Simulation summary

Rb2GeF6 (P-3m1) was studied in DFT (r2SCAN), where its mean atomic volume equals 15.6 A^3/atom. In the lab, it shows a volume of 15.61 Å³/atom (diffraction).
Nd3AgSiS7 (P6_3, No. 173) was studied in r2SCAN+rVV10, where its density equals 5.02 g/cm3 and its formation energy ΔE<sub>cp</sub> relative to the most competing phases equals -38 meV/atom.
V<sub>2</sub>LiF<sub>6</sub> (P4<sub>2</sub>/mnm) was studied in DFT (PBE), where its largest atom-resolved magnetic moment equals 1.89 μ_B, its J<sub>s</sub> equals 0.56 T, its absolute value of the spin polarization at E<sub>F</sub> equals 100 % and its magnetic energy difference ΔE = E<sub>other</sub> − E<sub>FM</sub> (lowest-energy other order) equals 7 meV per magnetic atom.
Within PBEsol with the coupling to phonons, Au<sub>5</sub>Ca<sub>3</sub> (P-62m) is found to have a linear specific heat coefficient of 7.59 mJ/(mol K²).